{"compound": "GeS₂", "space_group": "P4₂/mnm", "method": "BEEF-vdW", "volume [Å³ per atom]": 22, "experimental value": "GeS2 (I-42d): volume 22.88 Å³/atom (diffraction)"}
{"compound": "URh₂Ge₂", "space_group": "P4/nmm", "method": "r2SCAN meta-GGA", "volume [Å³ per atom]": 18}
{"compound": "Mo2GaC MAX phase", "space_group": "P63/mmc", "method": "r2SCAN meta-GGA", "volume [Å³ per atom]": 13}
{"compound": "Na₂Ni₃O₇", "space_group": "P1̄", "method": "r2SCAN+U", "volume [Å³ per atom]": 11}